DFT results

Formula & Symmetry & System & Theory & Result & observed \\
\hline
tetragonal TiTaRu₂ & P4/mmm & - & DFT (r2SCAN) & length of lattice vector a 3.105 Å; c 6.257 Å; theoretical density 11.86 g/cm3; average nearest-neighbour interatomic distance 2.683 Å & - \\
AlN (aluminum nitride) & - & (0001) in-plane biaxial strain of +2% & DFT (PBEsol) & length of lattice vector a 3.183 Å; c 4.930 Å; theoretical density 3.146 g/cm3; average nearest-neighbour interatomic distance 1.914 Å; shortest center-to-vertex distance in the Al coordination polyhedron 1.914 Å; largest Al–ligand distance in the first coordination shell 1.919 Å & unstrained AlN (2H, P63mc): a = 3.11, c = 4.98 Å, density 3.26 g/cm³ \\
Pd & Fm-3m & - & DFT (PBEsol) & length of lattice vector a 3.874 Å; theoretical density 12.15 g/cm3; average nearest-neighbour interatomic distance 2.740 Å; shortest center-to-vertex distance in the Pd coordination polyhedron 2.740 Å; largest Pd–ligand distance in the first coordination shell 2.740 Å & a = 3.89 Å (cubic), density 12.02 g/cm³ (cubic, 293 K) \\
rock-salt scandium monosulfide & Fm-3m & - & DFT (PBEsol) & length of lattice vector a 5.147 Å; theoretical density 3.752 g/cm3; average nearest-neighbour interatomic distance 2.573 Å; shortest center-to-vertex distance in the Sc coordination polyhedron 2.573 Å; largest Sc–ligand distance in the first coordination shell 2.573 Å & a = 5.172 Å (300 K, powder X-ray diffraction), density 3.59 g/cm³ (pycnometry) \\
trigonal GaAl₂NP₂ & P3m1 & (0001) in-plane biaxial strain of -2.25% & DFT (r2SCAN) & length of lattice vector a 3.525 Å; c 9.100 Å; theoretical density 3.385 g/cm3; average nearest-neighbour interatomic distance 2.135 Å; shortest center-to-vertex distance in the P coordination polyhedron 2.254 Å; largest P–ligand distance in the first coordination shell 2.349 Å & - \\
tetragonal AlBN₂ & P-4m2 & - & DFT (PBEsol) & length of lattice vector a 2.796 Å; c 4.128 Å; theoretical density 3.386 g/cm3; average nearest-neighbour interatomic distance 1.693 Å; shortest center-to-vertex distance in the B coordination polyhedron 1.643 Å; largest B–ligand distance in the first coordination shell 1.643 Å & - \\
L12 Pt₃Sn & - & P = 9 GPa & DFT (PBEsol) & length of lattice vector a 3.959 Å; theoretical density 18.83 g/cm3; average nearest-neighbour interatomic distance 2.800 Å; shortest center-to-vertex distance in the Sn coordination polyhedron 2.800 Å; largest Sn–ligand distance in the first coordination shell 2.800 Å; relative volume variation -3.484 % & Pt3Sn (L1_2, Pm-3m) at ambient pressure: a = 4.01 Å (298 K) \\
marcasite-type FeSe2 & Pnnm & - & DFT-LDA & length of lattice vector a 4.696 Å; b-axis lattice constant 5.657 Å; c 3.524 Å; theoretical density 7.584 g/cm3; average nearest-neighbour interatomic distance 2.313 Å; separation of the closest pair of atoms 2.313 Å & a = 4.804, b = 5.784, c = 3.586 Å (diffraction, on the paper's own axes), density 7.134 g/cm³ (ferroselite, 298 K, X-ray cell volume) \\
cubic lithium sulfide & - & - & DFT (PBEsol) & length of lattice vector a 5.655 Å; theoretical density 1.688 g/cm3; average nearest-neighbour interatomic distance 2.449 Å; shortest center-to-vertex distance in the Li coordination polyhedron 2.449 Å; largest Li–ligand distance in the first coordination shell 2.449 Å & a = 5.71 Å (fluorite, X-ray diffraction), density 1.7 g/cm³ \\
rock-salt lead selenide & - & - & DFT (PBEsol) & length of lattice vector a 6.106 Å; theoretical density 8.348 g/cm3; average nearest-neighbour interatomic distance 3.053 Å; average bond length from Se to its 6 closest atoms 3.053 Å & a = 6.14 Å (rock salt, 298 K), density 8.3 g/cm³ \\
hcp Re & P63/mmc & at 2 GPa & DFT (PBEsol) & length of lattice vector a 2.746 Å; c 4.437 Å; theoretical density 21.34 g/cm3; average nearest-neighbour interatomic distance 2.727 Å; shortest center-to-vertex distance in the Re coordination polyhedron 2.727 Å; largest Re–ligand distance in the first coordination shell 2.746 Å & Re (hcp, P63/mmc) at ambient pressure: a = 2.761, c = 4.458 Å (293 K), density 21 g/cm³ (293 K) \\
trigonal WMo₃S₄Te₄ & P3m1 & uniaxially strained by -0.75% along [11-20] & rev-vdW-DF2 & length of lattice vector a 3.349 Å; c 26.63 Å; theoretical density 7.163 g/cm3; average nearest-neighbour interatomic distance 2.555 Å; shortest center-to-vertex distance in the S coordination polyhedron 2.429 Å; largest S–ligand distance in the first coordination shell 2.458 Å & - \\
monoclinic WGeSi & Cm & - & DFT (PBEsol) & length of lattice vector a 12.21 Å; b-axis lattice constant 4.606 Å; c 4.618 Å; theoretical density 11.12 g/cm3; average nearest-neighbour interatomic distance 2.626 Å; β (conventional cell) 101.0 ° & - \\
CoTe₂ (cobalt ditelluride) & - & sheet, two monolayers stacked with a 180° twist, tellurium above tellurium & rev-vdW-DF2 & length of lattice vector a 3.737 Å; average nearest-neighbour interatomic distance 2.532 Å; distance between the outermost atomic planes 8.725 Å; vertical separation of the two layer centers 6.012 Å & - \\
rhombohedral GaAlN₂ & R3m & - & DFT (PBEsol) & length of lattice vector a 3.140 Å; c 15.38 Å; theoretical density 4.730 g/cm3; average nearest-neighbour interatomic distance 1.906 Å; shortest center-to-vertex distance in the Al coordination polyhedron 1.889 Å; largest Al–ligand distance in the first coordination shell 1.909 Å & - \\
delafossite copper gallium oxide & - & (0001) in-plane biaxial strain of +2.4% & DFT (PBEsol) & length of lattice vector a 3.045 Å; c 16.97 Å; theoretical density 6.043 g/cm3; average nearest-neighbour interatomic distance 1.885 Å; shortest center-to-vertex distance in the Ga coordination polyhedron 2.016 Å; largest Ga–ligand distance in the first coordination shell 2.016 Å & unstrained CuGaO2 (R-3m): density 6.034 g/cm³ (X-ray); unstrained CuGaO2 (R-3m): a = 3.028, c = 17.112 Å (diffraction) \\